Simulation summary

Crystal & Symmetry & System & Method & Remark & Result & lab value \\
\hline
Cd$_{2}$OSe & I$\bar{4}$2d, #122 & V$_\text{Se}$, in the growth that favours it most & r2SCAN with HSE06 band edges & further charges may be stable & midgap formation energy -0.68 eV & - \\
Cr$_{2}$Rh$_{9}$Pd & P4/mmm, #123 & - & r²SCAN & - & saturation magnetization 0.16 T; spin polarization at E$_{F}$ 29 % & - \\
SrCaPd2As2 & P-3m1 & - & r²SCAN & - & DOS(E$_{F}$) 0.68 per eV per atom & - \\
Lu$_{6}$CoO$_{12}$ & R$\bar{3}$, #148 & - & HSE06 & - & volume per atom 12.4 Å3/atom & - \\
pseudobrookite MgTi$_{2}$O$_{5}$ & - & - & MACE-MPA-0 (machine-learned potential) & - & ΔH$_{f}$ -3.16 eV/atom & formation enthalpy -2509 kJ/mol (298 K, NIST-JANAF thermochemical tables) \\
C₃H₉AlCl₃P & P2₁/m, No. 11 & - & r2SCAN+rVV10 & - & electron effective mass along c 0.84 m_e; b-axis electron effective mass 2.0 m_e; effective mass of electrons normal to the (100) plane 4.8 m_e & - \\
RbKZn$_{2}$Sb$_{2}$ & P$\bar{3}$m1, #164 & - & HSE06 & - & calculated E$_{g}$ (direct) 1.34 eV; calculated band gap with SOC 1.12 eV; calculated direct band gap with SOC 1.12 eV & - \\
Sr$_{5}$Zn$_{2}$Al & I4/mcm, #140 & - & r²SCAN & - & size of the Al NMR quadrupolar coupling C$_{Q}$ 2.42 MHz; highest nuclear quadrupole resonance frequency of aluminum 0.726 MHz & - \\